Simulation summary

crystalline Hf3Mo on amorphous Al2O3 with 7 O/nm² between them by DFT-r2SCAN (remark: a learned potential made the glass; this method failed its lab check) → effective workfunction Φ_eff 3.713 eV
C6H4CsNO3 [No. 14] by r²SCAN+rVV10 shifted to the HSE06 gap → direct-transition absorption onset at α = 1 × 10⁴ cm⁻¹ 3.82 eV, computed absorption onset relative to the band gap 0.05 eV, direct-transition absorption onset at α = 10 × 10⁴ cm⁻¹ 3.87 eV, 589 nm absorption coefficient due to k-conserving transitions 0.00 per μm, maximum theoretical PV efficiency for a 0.5-micrometer-thick absorber (direct absorption only) 0.2 %
C4H24Cl2N8NiO8Te4 [No. 2] by revPBE0 → highest spin magnetic moment among all atomic sites 1.481 Bohr magnetons
Sr2Cu3O5 [Cmmm] by r²SCAN+U → volume per atom 13.2 Å³ per atom
SrPtSn [No. 62] by DFT-r2SCAN → orbital-resolved DOS at E_F for Sr 4d (eV⁻¹ per Sr atom) 0.29, orbital-resolved DOS at E_F for Pt 5d (eV⁻¹ per Pt atom) 0.20, orbital-resolved DOS at E_F for Sn 5s (eV⁻¹ per Sn atom) 0.039, orbital-resolved DOS at E_F for Sn 5p (eV⁻¹ per Sn atom) 0.50
Ca3Ge2P4 [No. 14], hole transport by HSE06 + SOC → largest ratio of power factor to scattering time at 600 K with a thermopower of at least 100 μV/K in magnitude 7.8 ×10¹⁰ W/(m K² s), largest ratio of power factor to scattering time at 900 K with a thermopower of at least 100 μV/K in magnitude 14 ×10¹⁰ W/(m K² s)
Mg4TaNbN6 [No. 8], P = 10 GPa by DFT-r2SCAN → lowest q = 0 optical phonon frequency ν_opt (minus sign if imaginary) 143.9 cm⁻¹, average high-frequency dielectric constant 5.879, static refractive index n(0) averaged over directions 2.425
Cu5Si2S7 [No. 9] by DFT-HSE06 → computed bandgap 0.00 eV
K2W2O7 [P21/c] by DFT-r2SCAN → shear elastic modulus 32.4 GPa, tensile modulus 82.3 GPa, ν 0.27, ρ 5.78 g/cc, incompressibility K 52.0 GPa, A^U 1.9
C15H14O6 [P21] by r²SCAN+rVV10 → a-axis electron effective mass 5.5 m0, electron effective mass along the b axis 7.9 m0
MgPb4Se5 (100) [No. 12], t_film = 12.2 Å by HSEsol → computed bandgap 1.47 eV
Cs2Co2PtSe4 [No. 69] by r²SCAN+rVV10 → unsigned quadrupole coupling constant (QCC) of Co 114 MHz, position of the highest-frequency peak in the cobalt NQR spectrum 24.1 MHz, principal EFG component V_zz at the Se site 11.6 ×10²¹ V/m², (V_xx − V_yy)/V_zz at the Se site 0.61
ordered FrI0.4Cl0.6 [No. 12] by r²SCAN+rVV10 → volume per atom 50.6 Å³ per atom
KTlPb2Cl6 [No. 146] by DFT-HSE06 → computed bandgap 3.92 eV
Sr2IrTaO6 [No. 12] by DFT-r2SCAN → avg. Bader vol. (Sr) 15.8 Å^3, avg. Bader vol. (Ir) 12.8 Å^3, avg. Bader vol. (Ta) 8.8 Å^3, avg. Bader vol. (O) 12.2 Å^3
Hf3ZrO8 [P-1] by DFT-r2SCAN → self-trapped hole (STH) level above E_v 1.28 eV, energy gain upon hole self-trapping 0.39 eV, STH level depth on oxygen 1.28 eV
LiPbBiCl6 [P-31c] by r²SCAN+rVV10 → principal EFG component V_zz at the Li site -0.012 ×10²¹ V/m², (V_xx − V_yy)/V_zz at the Li site 0.00, unsigned quadrupole coupling constant (QCC) of Li 0.011 MHz, position of the highest-frequency peak in the lithium NQR spectrum 0.006 MHz, principal EFG component V_zz at the Pb site 0.25 ×10²¹ V/m², (V_xx − V_yy)/V_zz at the Pb site 0.00
FeCo4 [C2/m] by DFT-r2SCAN → real part of the dielectric function at 633 nm -1.7, ε″(633 nm) 14
RhCu2Al4 [No. 65], ε_biax = -1% in the (001) plane by DFT-PBEsol → volume per atom 14.1 Å³ per atom
cubic GeV4S8 by DFT-r2SCAN → average vibrational frequency of the germanium atoms 198 cm⁻¹, average vibrational frequency of the vanadium atoms 227 cm⁻¹, average vibrational frequency of the sulfur atoms 267 cm⁻¹
CaYbSbI [No. 160] by r²SCAN+rVV10 → optical reflectivity R at 450 nm 28 %, optical reflectivity R at 550 nm 28 %, optical reflectivity R at 633 nm 26 %, optical reflectivity R at 650 nm 25 %
La6IrO12 [R-3] by DFT-r2SCAN → elastic tensor component C15 -2.4 GPa
chalcopyrite AgGaS2 [No. 122] by HSE06+D3 → computed E_g^dir 2.36 eV, computed band gap including spin-orbit coupling 2.35 eV, ρ 4.81 g/cc, energy above the convex hull of competing phases -72 meV per atom; vs measured: band gap = 2.75 eV (298 K), band gap = 2.73 eV, density = 4.702 g/cm³ (298 K)
ordered W0.5Mo0.5Pd2 [No. 123] by HISS → D(E) averaged from about 0.2 eV below to about 0.2 eV above E_F 0.559 states/eV per atom
Rb2Mg(H2P2O7)2·2H2O [No. 2], hole transport by HSE06 + SOC (remark: The holes are so heavy that they may hop rather than move in bands, which the calculation assumes) → Seebeck coefficient S at T = 600 K and doping concentration 1e+18 cm⁻³ 817 μV/K, Seebeck coefficient S at T = 600 K and doping concentration 1e+19 cm⁻³ 618 μV/K, Seebeck coefficient S at T = 600 K and doping concentration 1e+20 cm⁻³ 420 μV/K, Seebeck coefficient S at T = 600 K and doping concentration 1e+21 cm⁻³ 218 μV/K
MoNi15Al4 [No. 123] by DFT-r2SCAN → magnetic moment per atom 0.11 μ_B/atom
tetragonal LaOBr (001)/tetragonal AlInP2 (100) [zincblende (110)] heterojunction by r²SCAN+rVV10 with HSE06 band edges → valence band offset ΔE_v (positive if lower in AlInP2) -2.13 eV, conduction band offset ΔE_c (positive if lower in AlInP2) 0.709 eV
LaBiZnFeO6 [No. 7] by r²SCAN+U → shear elastic modulus 39.5 GPa, tensile modulus 108 GPa, ν 0.36, ρ 6.90 g/cc, incompressibility K 130 GPa, A^U 0.91
Ti4Nb3Sn [No. 123] by DFT-r2SCAN → shear elastic modulus 44.2 GPa, tensile modulus 119 GPa, ν 0.34, ρ 6.84 g/cc, incompressibility K 125 GPa, A^U 0.66
Y6Te3SeS2 [C2/m] by DFT-HSE06 → computed band gap including spin-orbit coupling 0.00 eV
VOF3 [No. 14] by r²SCAN+rVV10 → computed bandgap 3.79 eV
CsK2Ca2Cl7 [No. 139] by r²SCAN+rVV10 → unsigned quadrupole coupling constant (QCC) of K 2.08 MHz, position of the highest-frequency peak in the potassium NQR spectrum 1.04 MHz, principal EFG component V_zz at the Ca site -0.52 ×10²¹ V/m², (V_xx − V_yy)/V_zz at the Ca site 0.00, unsigned quadrupole coupling constant (QCC) of Ca 0.509 MHz, position of the highest-frequency peak in the calcium NQR spectrum 0.109 MHz